Calculated properties

| Formula | Space group | Case | experimental value | Functional | Remark | Result |
|---|---|---|---|---|---|---|
| Zn$_2$SrP$_2$ (10$\bar{1}$2) surface | P$\bar{3}$m1 | top layer P, then Zn, from the bulk band edges | Zn2SrP2 (P-3m1): surface ionisation energy 5 eV (powder, photoelectron yield spectroscopy) | DFT (r2SCAN) | - | surface ionization energy 4.30 eV |
| SmCs$_3$Sb$_2$O$_6$ | P$\bar{3}$m1 | - | - | hybrid DFT (HSE06) | 4f levels left out | calculated VBM–CBM gap 3.90 eV |
| CdZn7Se8 | F-43m | Pr on Cd's site, in the growth that favours it most | - | r2SCAN with HSE06 band edges | further charges may be stable | midgap formation energy 1.41 eV |
| AlBaH$_5$ | Pna2$_1$ | - | - | DFT (r2SCAN) | - | hydrostatic pressure coefficient of the energy gap -22.2 meV/GPa; calculated band gap volume deformation potential 0.88 eV; calculated derivative of the smallest direct gap with respect to ln V -0.18 eV; bulk modulus B 39.6 GPa |